Computed values

With PBEsol, we obtain for η-carbide-type Zr$_4$Pd$_2$O a heat of formation of -1.2 eV/atom. Calculations on the (0001) face of Ge$_2$Se$_3$ (P$\bar{3}$m1, no. 164) with r²SCAN+rVV10 yield a surface energy γ of 0.2 J/m^2. With r²SCAN+rVV10, we obtain for cubic BeS(110)/cubic CdSe(110) a work of separation of 0.32 J/m^2, a shortest interatomic distance across the interface of 2.27 angstrom and an interface dipole of 0.27 eV. Calculations on Ba3Sb2O8 (R-3m) with r²SCAN yield a bulk modulus divided by modulus of rigidity of 2.46, a speed of longitudinal sound waves of 4.45 km s⁻¹, a v$_t$ of 2.28 km s⁻¹, an average sound velocity of 2.56 km s⁻¹, a Debye temperature (Θ$_D$) of 293 K and a minimum lattice thermal conductivity of 0.74 W/(m K). Calculations on Ta$_8$NbMo$_2$ (C2/m, no. 12) with r²SCAN yield an optical absorption per unit volume of a small spherical particle in water between 400 and 700 nm of 14 μm²/μm³ and an optical absorption per unit volume of a small spherical particle in water between 700 and 1350 nm of 5.0 μm²/μm³. With r²SCAN, we obtain for TlPdInF$_6$ (C2, no. 5) a convex hull distance ΔE$_{hull}$ of 104 meV atom⁻¹, a cohesive energy E$_c$ of 3.62 eV/atom, a density ρ of 5.27 g/cc and a formation energy with SOC of -2.056 eV/atom. With r²SCAN+rVV10, we obtain for D8m W$_5$Si$_3$(101)/B2 PrHg(111) a work of separation of 2.99 J/m^2, a shortest interatomic distance across the interface of 2.77 angstrom and a contact potential across the interface of 2.00 eV. Calculations on CsNaMoCl6 (P312) (-1.2% biaxial strain in the (0001) plane) with MACE-MPA-0 (machine-learned potential) yield a lowest ω$_{opt}$(Γ) (< 0 if imaginary) of 15.88 cm⁻¹. With r²SCAN, we obtain for Pd3Ag4Au4 (Immm) an interband ε$_2$ at 0.5 eV of 51, an interband ε$_2$ at 0.75 eV of 18, an interband ε$_2$ at 1 eV of 13, an interband ε$_2$ at 1.25 eV of 13, an interband ε$_2$ at 1.5 eV of 14 and an interband ε$_2$ at 2 eV of 12. Calculations on melilite-type Eu$_2$MnSi$_2$O$_7$ with r²SCAN+U yield an electron effective mass m* of 0.54 m_e. With r²SCAN, we obtain for Nb$_3$In (P4/mmm, no. 123) an atomic volume of 19 Å³/atom. Experimentally, Nb3In (Pm-3n) has a volume of 18.64 Å³/atom (diffraction). With r²SCAN+rVV10, we obtain for Rb$_3$Ce$_2$CdS$_6$ (C2/m, no. 12) a calculated bandgap energy of 0.0 eV. Calculations on SrTi(AsO$_4$)$_2$ (C2/m, no. 12) with r²SCAN yield an electron occupation of the 3d subshell per titanium atom of 1.9, a barycentre of the filled part of the Ti 3d band referenced to the valence band edge E$_v$ of -3.53 eV, an electron occupation of the 4s subshell per arsenic atom of 0.5, a barycentre of the filled part of the As 4s band referenced to the valence band edge E$_v$ of -8.30 eV, an electron occupation of the 4p subshell per arsenic atom of 1.1 and a barycentre of the filled part of the As 4p band referenced to the valence band edge E$_v$ of -4.60 eV. Calculations on BaZrTe$_3$ (Pnma, no. 62) with HSE06 yield a calculated direct band gap of 0.35 eV, a calculated E$_{gap}$ with SO coupling of 0.20 eV and a calculated min. direct gap (incl. SOC) of 0.25 eV. With r²SCAN+rVV10, without spin-orbit coupling, over all directions, we obtain for ScIn$_3$O$_6$ (R3, no. 146) an electron effective mass m* of 0.30 m_e. Calculations on Ba$_2$Hf$_2$Ge$_3$O$_{12}$ (P2$_1$2$_1$2$_1$, no. 19) with r²SCAN yield a magnetic moment per atom of 0.0 μB/atom. With MS1, we obtain for C$_{18}$H$_4$F$_4$N$_4$O$_4$ (P$\bar{1}$, no. 2) a hole conductivity effective mass (directional harmonic mean) of 6.695 m_e. Calculations on MgAs$_2$O$_6$ (P$\bar{3}$1m, no. 162) with r²SCAN yield a bulk modulus divided by modulus of rigidity of 1.67, a speed of longitudinal sound waves of 7.39 km s⁻¹, a v$_t$ of 4.26 km s⁻¹, an average sound velocity of 4.73 km s⁻¹, a Debye temperature (Θ$_D$) of 655 K and a minimum lattice thermal conductivity of 1.9 W/(m K). With r²SCAN, we obtain for 3C-SiC (F-43m) a heat of formation of -0.3 eV/atom. In the lab, it shows a formation enthalpy of -65.3 kJ/mol (β, cubic, 298 K). Calculations on Mn$_2$Co$_3$Zn (P$\bar{3}$m1, no. 164) with BEEF-vdW yield a magnetic moment per atom of 1.3 μB/atom. Calculations on negative charge carriers (e⁻) in NaSmTe$_2$ (R$\bar{3}$m, no. 166) with r²SCAN + SOC (remark: The undoped crystal's own electrons and holes change the coefficient by 10 μV/K or more up to 10¹⁸ per cm³ at 900 K, and the second set's often at heavier doping and lower temperature too. Those values hang on the gap, and on giving electrons and holes the same relaxation time. r2SCAN usually makes a gap too narrow. In the DFT code and without spin-orbit coupling, HSE06 gives these bands a gap of 1.72 eV) yield a thermopower at 900 K for a doping level of 1e+18 cm⁻³ of -650 μV K⁻¹, a thermopower at 900 K for a doping level of 1e+19 cm⁻³ of -466 μV K⁻¹, a thermopower at 900 K for a doping level of 1e+20 cm⁻³ of -272 μV K⁻¹ and a thermopower at 900 K for a doping level of 1e+21 cm⁻³ of -109 μV K⁻¹. With PBEsol + SOC, we obtain for BaPt (P6$_3$/mmc, no. 194) an intraband plasma frequency Ω$_p$ of 2.0 eV, a ⟨v_F²⟩^(1/2) of 0.45 ×10⁶ m/s, a density of states at the Fermi level for both spins of 0.23 per eV per atom, an electron-phonon coupling parameter λ$_{ep}$ of 0.13, a transport electron-phonon coupling constant of 0.13 and an energy below which phonons contribute 50% of the transport coupling constant λ$_{tr}$ of 7.3 meV. With r²SCAN, we obtain for TiTa$_5$ (Cmmm, no. 65) an electric field gradient V$_{zz}$ at Ti of 0.58 ×10²¹ V/m², a quadrupole asymmetry parameter for titanium of 0.66, an absolute value of eQV_zz/h at the titanium nucleus of 3.48 MHz and a highest Ti NQR frequency of 0.711 MHz. With r²SCAN, we obtain for Mg$_2$Pd$_4$SnBi (R$\bar{3}$m, no. 166) a Pd 4d PDOS at E$_F$ (states/eV/Pd atom) of 0.21, a Sn 5s PDOS at E$_F$ (states/eV/Sn atom) of 0.098, a Sn 5p PDOS at E$_F$ (states/eV/Sn atom) of 0.57, a Bi 6s PDOS at E$_F$ (states/eV/Bi atom) of 0.056 and a Bi 6p PDOS at E$_F$ (states/eV/Bi atom) of 0.47. With r²SCAN+rVV10, we obtain for K$_2$TlBiCl$_6$ (R3, no. 146) a convex hull distance ΔE$_{hull}$ of 52 meV atom⁻¹, a cohesive energy E$_c$ of 3.12 eV/atom, a density ρ of 3.52 g/cc and a formation energy with SOC of -1.597 eV/atom. With PBEsol, we obtain for the (221) face of ScTiOs$_2$ (Fm$\bar{3}$m, no. 225) a surface energy γ of 2.9 J/m^2. Calculations on C12H15NO2 (P21) with r²SCAN+rVV10 yield a m$_h$* along b of 6.5 m_e, a hole effective mass along a* of 22 m_e and a hole effective mass along the c axis of 50 m_e. Calculations on negative charge carriers (e⁻) in ordered AgGaSe$_{0.5}$S$_{1.5}$ (C2, no. 5) with HSE06 + SOC yield a thermopower at 600 K for a doping level of 1e+18 cm⁻³ of -362 μV K⁻¹, a thermopower at 600 K for a doping level of 1e+19 cm⁻³ of -178 μV K⁻¹ and a thermopower at 600 K for a doping level of 1e+20 cm⁻³ of -55 μV K⁻¹. Calculations on the (0001) face of Sc$_4$NiPt$_2$Zn (R$\bar{3}$m, no. 166) (outermost layer Zn, subsurface Sc) with r²SCAN yield a vacuum work function of 4.0 eV. With r²SCAN+rVV10 with HSE06 band edges, we obtain for cubic SrSe(100)/trigonal BaMg$_2$Bi$_2$(0001) a VBO (film relative to the substrate) of -2.03 eV and a CBO (film relative to the substrate) of 0.341 eV. With r²SCAN with HSE06 band edges, we obtain for the point defect N$_\text{S}$ in BaAgSF (P4/nmm, no. 129) an emission linewidth at 300 K for hole capture by the -1 charge state of 0.48 eV. With r²SCAN+rVV10, we obtain for Ba$_5$Ga$_4$Te$_4$S$_7$ (Imm2, no. 44) a spontaneous polarization of 22.9 μC/cm2, an upper bound on the polarization switching barrier of 155 meV atom⁻¹, a potential-well depth of the polar phase (upper limit) of 155 meV atom⁻¹, an upper bound on the ideal switching field of 59.6 MV/cm and an excess energy of the non-polar reference phase over the polar crystal of 155 meV atom⁻¹.